Simulation summary

compound & symmetry & case & measured & theory & remark & result \\
\hline
rhombohedral Ag$_{3}$Pd$_{2}$ & R$\bar{3}$m, No. 166 & - & - & PBEsol+DMFT & - & largest lasting moment of a d shell in the paramagnet 0.019 μB; largest instantaneous moment of a d shell 0.597 μB; mass enhancement of the quasiparticles 1.032 \\
triclinic SrGeO$_{3}$ & P$\bar{1}$, No. 2 & - & density 4.47 g/cm³ (triclinic, direct density measurement); SrGeO3 (Pm-3m): bulk modulus 203 GPa (powder, synchrotron X-ray diffraction at 22-55 GPa) & r2SCAN & - & shear modulus 26.7 GPa; Young's modulus 71.2 GPa; Poisson ratio 0.34; density 4.59 g/cm³; hydrostatic bulk modulus 71.6 GPa; universal anisotropy index 3.1 \\
beta-KrF$_{2}$ & P4$_{2}$/mnm, No. 136 & - & - & rVV10 & without LO-TO splitting & highest zone-center phonon frequency 494 cm⁻¹ \\
tetragonal ZnIrGe & P4/nmm, No. 129 & - & - & r2SCAN & - & field gradient Vzz (Zn) -6.15 ×10²¹ V/m²; field gradient's asymmetry (Zn) 0.00; quadrupole coupling size (Zn) 18.1 MHz; highest NQR line (Zn) 5.44 MHz; field gradient Vzz (Ge) -10.8 ×10²¹ V/m²; field gradient's asymmetry (Ge) 0.00 \\
NaNbO3 & Pm-3m & - & - & r2SCAN & - & electrons per atom (filled shells, Nb 4d) 2.5; band centre from the valence band top (filled shells, Nb 4d) -3.88 eV; electrons per atom (filled shells, O 2p) 4.9; band centre from the valence band top (filled shells, O 2p) -2.37 eV \\
rhombohedral Nb$_{2}$SnO$_{6}$ & R3m, No. 160 & - & - & r2SCAN & signs depend on the cell's orientation & Pockels coefficient (r51) -28.6 pm/V; Pockels coefficient (r33) -20.2 pm/V; Pockels coefficient (r22) 5.70 pm/V; Pockels coefficient (r13) -4.97 pm/V \\
SnSi3 & R3m & +0.8% biaxial strain in the (0001) plane & - & r2SCAN & - & lattice constant a 4.076 Å; lattice constant c 19.84 Å; density 3.542 g/cm³; mean distance to the nearest neighbour 2.422 Å; shortest distance from Si to its first shell of neighbours 2.345 Å; longest distance from Si to its first shell of neighbours 2.604 Å \\
tetragonal PbU & I4$_{1}$/amd, No. 141 & - & - & r2SCAN & - & plasma frequency 2.86 eV; rms Fermi velocity 3.02 ×10⁵ m/s; resistivity times mean free path 19.6 ×10⁻¹⁶ Ω m²; lowest plasma frequency 2.71 eV; highest plasma frequency 3.15 eV; resistivity times mean free path along best axis 16.8 ×10⁻¹⁶ Ω m² \\
tetragonal NbBiO$_{4}$ & I4$_{1}$/a, No. 88 & - & NbBiO4 (phase not stated): density 7.297 g/cm³ (from XRD lattice parameters) & r2SCAN & - & energy above hull 25 meV/atom; cohesive energy 5.63 eV/atom; density 7.56 g/cm³; formation energy with spin-orbit coupling -2.185 eV/atom \\
amorphous Al75Hf25 oxide & - & - & - & r²SCAN+rVV10 & a learned potential made the glass; this method failed its lab check; its conductivities tend to be low & Allen-Feldman thermal conductivity at 300 K 1.08 W/(m K); thermal diffusivity at 300 K 0.436 mm²/s \\
monoclinic Ga$_{2}$Y$_{4}$O$_{9}$ & P2$_{1}$/c, No. 14 & antisite Ga on the Y sublattice, 4e site, x = 0.27, y = 0.1, z = 0.8, in the growth limit that most favours the defect & - & r²SCAN with HSE06 band edges & further charges may be stable & formation energy with Fermi level at valence band top (charge 0) 1.29 eV \\
ZnRhF6 & R-3 & - & - & r2SCAN & - & percent change of axes for 1 percent of volume (a) 0.51; percent change of axes for 1 percent of volume (c) -0.02 \\
hexagonal Cd$_{3}$CeP$_{3}$ & P6$_{3}$/mmc, No. 194 & - & - & r2SCAN & - & mean Bader basin volume (Ce) 20.9 Å³; mean Bader basin volume (Cd) 21.6 Å³; mean Bader basin volume (P) 27.6 Å³ \\
triclinic Mo$_{4}$Nd$_{2}$O$_{15}$ & P$\bar{1}$, No. 2 & - & - & r2SCAN & - & elastic constant (C11) 77.8 GPa; elastic constant (C12) 29.4 GPa; elastic constant (C13) 42.4 GPa; elastic constant (C22) 111 GPa; elastic constant (C23) 46.0 GPa; elastic constant (C33) 116 GPa \\
rhombohedral Co$_{3}$VHf$_{2}$ & R$\bar{3}$m, No. 166 & - & - & r2SCAN & - & net magnetic moment 0.0 μB per atom \\
monoclinic C$_{7}$H$_{3}$BrFNO$_{3}$ & P2$_{1}$, No. 4 & - & - & r²SCAN+rVV10 & - & hole mass (along b) 3.6 m_e; hole mass (along a) 7.0 m_e \\
trigonal ScSrCsBr$_{6}$ & P$\bar{3}$1c, No. 163 & - & - & r²SCAN+rVV10 & - & energy above hull 70 meV/atom; cohesive energy 3.87 eV/atom; density 3.40 g/cm³ \\
V3W & Immm & - & - & r2SCAN & - & unscreened plasma energy of free electrons 6.55 eV; least unscreened plasma energy over polarisations 5.68 eV; lowest plasmon 12.08 eV; sunlight absorbed by an opaque piece 36 %; daylight through a 10 nm film 18 %; width of hyperbolic range 0.00 eV \\
orthorhombic VS & Cmcm, No. 63 & - & - & r2SCAN & - & Curie Weiss temperature -851 K \\
hexagonal BiCO$_{3}$F & P$\bar{6}$2m, No. 189 & p-type conduction & - & r²SCAN+SOC & - & highest power factor over relaxation time (300 K) 24 ×10¹⁰ W/(m K² s); highest power factor over relaxation time (600 K) 35 ×10¹⁰ W/(m K² s); highest power factor over relaxation time (900 K) 37 ×10¹⁰ W/(m K² s) \\
Pb4SSe2Te & P2/m & +1.6% biaxial strain in the (001) plane & - & HISS+SOC & doubtful: the gap is so narrow that the bands may be crossed or inverted & calculated smallest direct gap 0.121 eV \\
rhombohedral ZrZnBi$_{2}$O$_{6}$ & R3, No. 146 & mobile electrons & - & r²SCAN+SOC & - & highest power factor over relaxation time (300 K) 9.8 ×10¹⁰ W/(m K² s); highest power factor over relaxation time (600 K) 22 ×10¹⁰ W/(m K² s); highest power factor over relaxation time (900 K) 30 ×10¹⁰ W/(m K² s) \\
monoclinic RhMgAc$_{2}$O$_{6}$ & P2$_{1}$/c, No. 14 & - & - & r2SCAN & - & states at the Fermi level 0.17 per eV per atom \\
tausonite (TiSrO$_{3}$) & - & - & - & r2SCAN & - & nearest neighbours (Ti–O) 1.95 Å; nearest neighbours (Sr–O) 2.76 Å \\